[PET-MAD, harmonic (on a structure that the potential relaxed and DFT didn't)] PdTa2S6 (C2/m): ratio of the lowest phonon gap's upper edge to its lower (1 if there is no gap) by a learned potential = 1, zero-point energy by a learned potential = 43.0 meV per atom, vibrational entropy at 298 K by a learned potential = 248.4 J/(mol K), harmonic heat capacity at 298 K by a learned potential = 198.9 J/(mol K)
[a learned potential, harmonic, at constant volume, on a structure that the potential relaxed and DFT didn't] SnOH2Cl2 (P212121): harmonic heat capacity at 298 K by a learned potential = 109.8 J/(mol K)
[PBEsol] Ir (iridium): mean linear thermal expansion coefficient at 300 K = 6.076 10⁻⁶/K, mean Grüneisen parameter at 300 K = 2.465, heat capacity at constant pressure at 300 K = 24.87 J/(mol K), entropy at 298.15 K = 35.02 J/(mol K); vs observed: linear thermal expansion coefficient 6.5 10⁻⁶/K (fcc, 293 to 373 K), Grüneisen parameter 2.4 (close-packed), heat capacity 24.9 J/(mol K) (fcc, 273 K), standard entropy 35.5 J/(mol K) (298.15 K, evaluated compilation)
[PBEsol] BeZnS2 (P-4m2): heat capacity at constant pressure at 300 K = 82.48 J/(mol K), entropy at 298.15 K = 89.00 J/(mol K), long-wavelength refractive index (mean over directions) = 2.395, birefringence (extraordinary less ordinary index) = 0.024